Computed values

Within r2SCAN+rVV10, C9H13Ga in P-1 is found to have an electron density of states mass of 5.0 m_e, an effective density of conduction states at 300 K of 2.8e+20 per cm³, a distance to the next conduction band of 0.53 eV, a hole mass of 6.1 m_e, a hole density of states mass of 5.7 m_e and an effective density of valence states at 300 K of 3.4e+20 per cm³.
Within r2SCAN+rVV10, KCuPuBr5 in C2/c is found to have an energy above hull of 70 meV/atom, a cohesive energy of 3.53 eV/atom, a density of 4.73 g/cm³ and a formation energy with spin-orbit coupling of -1.490 eV/atom.
Within r²SCAN, BaSn2O3 in Cmcm is found to have a bulk over shear modulus of 2.27, a longitudinal sound speed of 3.57 km/s, a transverse sound speed of 1.88 km/s, a mean sound speed of 2.10 km/s, a Debye temperature of 228 K and a minimum lattice thermal conductivity of 0.54 W/(m K).
Cd$_{4}$Se$_{3}$Te in Cm was studied in PBEsol, where its mean electron mass equals 0.05 m_e.
Within r2SCAN+rVV10, Mg2CoZn3 in R-3m (+3.6% shear strain between [11-20] and [1-100]) is found to have a density of states within about 0.2 eV of the Fermi level of 0.478 states/eV per atom, an energy relative to the unstrained cell of 3.575 meV/atom and a shear stress of 2.122 GPa.
Within r²SCAN, L10 AgAu in P4/mmm is found to have a plasma energy of 8.7 eV, a root mean square Fermi speed of 1.40 ×10⁶ m/s, a coupling weighted logarithmic mean phonon energy of 9.8 meV, a coupling weighted root mean square phonon energy of 11 meV, a lambda times mean square phonon energy of 24 meV² and a phonon energy below which half of lambda lies of 9.8 meV. Measurements on Au0.5Ag0.5 (alloy, Fm-3m) find a plasma energy of 9.02 eV (film, Drude term of a Drude plus two-critical-point model).
MnCr$_{2}$MoB$_{4}$ in Pmm2 was studied in r²SCAN, where its states at the Fermi level equals 0.49 per eV per atom.
Within PET-OMAD-S (machine-learned potential), Mg2SnSiN4 in I-42m (at 5 GPa) is found to have a volume of 11.8 Å³/atom.
Ti6Ga2P in P-62m was studied in r²SCAN, where its resistivity from phonons at 300 K (in the basal plane) equals 110.0 μΩ cm, its resistivity from phonons at 300 K (along c) equals 18.63 μΩ cm, its electron-phonon coupling constant λ equals 0.366 and its electrons' mean free path at 300 K equals 4.741 nm.
Y2Ga3Al in Cm was studied in r²SCAN, where its elastic constant (C11) equals 162 GPa, its elastic constant (C12) equals 50.2 GPa, its elastic constant (C13) equals 21.6 GPa, its elastic constant (C22) equals 162 GPa, its elastic constant (C23) equals 57.4 GPa and its elastic constant (C33) equals 153 GPa.
C$_{10}$H$_{10}$CdCl$_{2}$N$_{2}$S$_{2}$ in C2/c was studied in r2SCAN+rVV10 shifted to the HSE06 gap, where its onset of direct absorption at 1 per μm equals 3.37 eV, its calculated onset above band gap equals 0.06 eV, its onset of direct absorption at 10 per μm equals 3.38 eV, its direct absorption at 589 nm equals 0.00 per μm and its efficiency of an ideal solar cell 0.5 μm thick by direct absorption equals 1.9 %.
Within HSE06 with spin–orbit coupling, electrons in Cu$_{2}$CaS$_{2}$ in P-3m1 is found to have a Seebeck coefficient at 300 K (doping 1e+18 per cm³) of -305 μV/K, a Seebeck coefficient at 300 K (doping 1e+19 per cm³) of -130 μV/K and a Seebeck coefficient at 300 K (doping 1e+20 per cm³) of -35 μV/K.
Within r2SCAN with spin–orbit coupling, C$_{16}$H$_{13}$FO$_{3}$S in P-1 is found to have a r2SCAN gap with the coupling of 3.52 eV.
Within r2SCAN+U, the TaNiNdCaO$_{6}$(011) surface in P-1 (remark: about 1.7 eV more on a face of like energy; 4f levels left out) is found to have a surface semilocal electron affinity of 1.10 eV and a surface semilocal ionisation energy of 5.12 eV.
Within r2SCAN+U, layered perovskite NiRb$_{2}$F$_{4}$ is found to have a largest spin moment within a sphere of 1.74 μB.
Mn$_{7}$Co$_{3}$O$_{11}$ in P2$_{1}$ (temperature: 300) was studied in Boltzmann equation in r2SCAN+U (remark: without scattering by spins), where its mean lattice thermal conductivity in r2SCAN+U at 300 K equals 2.22 W/(m K), its lattice thermal conductivity in its worst direction at 300 K by the Boltzmann equation in r2SCAN+U equals 1.65 W/(m K) and its ratio of the best direction's lattice thermal conductivity to the worst's at 300 K by the Boltzmann equation in r2SCAN+U equals 1.75.
Within MACE-MPA-0+D3(BJ) (machine-learned potential), SnIn$_{2}$S in I-42d (+3% biaxial strain in the (001) plane) is found to have an energy relative to the unstrained cell of 8.528 meV/atom and a mean in-plane stress, positive in tension of 1.479 GPa.
Within r²SCAN, Al$_{4}$Au$_{7}$Y$_{3}$ in C2/m is found to have an energy of formation of -0.74 eV/atom.
Within r²SCAN, Zn$_{2}$TaTi$_{3}$ in Pmmm is found to have a plasma frequency of 3.65 eV, a rms Fermi velocity of 3.41 ×10⁵ m/s, a resistivity times mean free path of 13.5 ×10⁻¹⁶ Ω m², a lowest plasma frequency of 2.07 eV, a highest plasma frequency of 4.47 eV and a resistivity times mean free path along best axis of 9.25 ×10⁻¹⁶ Ω m².
Within r²SCAN, Pu$_{2}$AsON in P3m1 is found to have a volume of 17.6 Å³/atom.
Na3LiTeO5 in P-1 was studied in r²SCAN, where its shear modulus equals 43.3 GPa, its Young's modulus equals 106 GPa, its Poisson ratio equals 0.23, its density equals 4.03 g/cm³, its hydrostatic bulk modulus equals 58.1 GPa and its universal anisotropy index equals 1.5.
Within r2SCAN+U+rVV10, TiAl$_{2}$Br$_{8}$ in Pnnm is found to have a mean spins with what they induce (Ti) of 2 μB.
Mo$_{5}$Nb$_{3}$ in Fmmm was studied in PET-MAD-S 1.6 (machine-learned potential), where its lowest optical phonon at the zone centre (negative if imaginary) equals 129.1 cm⁻¹.
(NH$_{4}$)$_{2}$VOF$_{4}$·H$_{2}$O in P2$_{1}$/c was studied in r2SCAN+U+rVV10, where its electron mass (along c) equals 26 m_e.
Within r2SCAN+rVV10, cubic AlSb(111)B on rhombohedral MgTiO$_{3}$(0001) is found to have a work of separation of 1.50 J/m², a shortest distance across of 1.81 Å and an interface dipole of 2.42 eV.
MoW in Cm was studied in r²SCAN, where its resistivity times mean free path along worst axis equals 8.31 ×10⁻¹⁶ Ω m².
SrNa$_{2}$AsH in P4/mmm was studied in r²SCAN, where its energy above hull equals 60 meV/atom, its cohesive energy equals 2.53 eV/atom and its density equals 3.28 g/cm³.
CsKGeBr4 in I4mm was studied in HSE06, where its calculated least direct gap equals 1.67 eV and its calculated band gap with spin-orbit coupling equals 1.60 eV.
La$_{4}$Ba$_{3}$O$_{9}$ in R3 was studied in r2SCAN+D3(BJ), where its mean electronic relative permittivity equals 3.965, its long-wavelength refractive index (mean over directions) equals 1.991 and its birefringence (extraordinary less ordinary index) equals -0.013.
SrCaCd4O6 in C2 was studied in M05, where its calculated band gap equals 3.14 eV.
Within PBEsol, Al$_{3}$Co$_{4}$Ti in I4/mmm is found to have a net moment of 0.11 μB/atom.
AlB2-type zirconium diboride in P6/mmm was studied in r2SCAN0, where its isotropic shear modulus equals 261 GPa, its isotropic Young's modulus equals 583 GPa, its isotropic Poisson's ratio equals 0.119, its elastic constant C11 equals 622 GPa, its elastic constant C12 equals 50.7 GPa and its elastic constant C13 equals 120 GPa. When it is measured, the shear modulus is 220 GPa (ceramic), the Young's modulus is 503 GPa (hexagonal), the Poisson's ratio is 0.15 (hexagonal), the C11 is 567.8 GPa (single crystal, 300 K), the C12 is 56.9 GPa (single crystal, 300 K) and the C13 is 121 GPa (hexagonal).